Calculated properties

According to r²SCAN, harmonic, at constant volume, rhombohedral HfAl8C7 (R-3m, rhombohedral) has an isochoric heat capacity at 298 K from r2SCAN harmonic lattice dynamics of 267 J/(mol K).
At the r²SCAN, harmonic, at constant volume level, tetragonal Ta4WSi3 (I4/mcm, tetragonal) shows an isochoric heat capacity at 298 K from r2SCAN harmonic lattice dynamics of 176.8 J/(mol K).
According to r²SCAN, harmonic, at constant volume, Ag5Au2 (C2/c) has an isochoric heat capacity at 298 K from r2SCAN harmonic lattice dynamics of 170.8 J/(mol K).
At the r²SCAN, harmonic, at constant volume level, rhombohedral ZnTi2N3 (R3m, rhombohedral) shows an isochoric heat capacity at 298 K from r2SCAN harmonic lattice dynamics of 114.6 J/(mol K).
According to r²SCAN+D4, harmonic, at constant volume, hexagonal GeTe2 (P6_3mc, hexagonal) has an isochoric heat capacity at 298 K from r2SCAN harmonic lattice dynamics of 73.2 J/(mol K).
According to r²SCAN, harmonic, at constant volume, orthorhombic Be4ThN4 (Cmmm, orthorhombic) has an isochoric heat capacity at 298 K from r2SCAN harmonic lattice dynamics of 126.0 J/(mol K).
According to r²SCAN, harmonic, at constant volume, triclinic CsMg4B3N6 (P-1, triclinic) (element: Cs) has an isochoric heat capacity at 298 K from r2SCAN harmonic lattice dynamics of 234 J/(mol K).
According to r²SCAN, harmonic, at constant volume, perovskite BaZrS3 (Pnma) (element: Ba) has an isochoric heat capacity at 298 K from r2SCAN harmonic lattice dynamics of 116.0 J/(mol K). In experiments on it, the heat capacity is 125.6 J/(mol K) (powder, 298.15 K, low-temperature calorimetry).
According to r²SCAN, harmonic, at constant volume, tetragonal Hf2N (P4_2/mnm, tetragonal) has an isochoric heat capacity at 298 K from r2SCAN harmonic lattice dynamics of 63.6 J/(mol K).
According to r²SCAN, harmonic, at constant volume, MgGaAlO4 (P4122) has an isochoric heat capacity at 298 K from r2SCAN harmonic lattice dynamics of 119.7 J/(mol K).
At the r²SCAN, harmonic, at constant volume level, monoclinic CuCd2AlS4 (Cm, monoclinic) shows an isochoric heat capacity at 298 K from r2SCAN harmonic lattice dynamics of 180.0 J/(mol K).
According to r²SCAN, harmonic, at constant volume, rhombohedral LiZnF3 (R3c, rhombohedral) has an isochoric heat capacity at 298 K from r2SCAN harmonic lattice dynamics of 105.5 J/(mol K).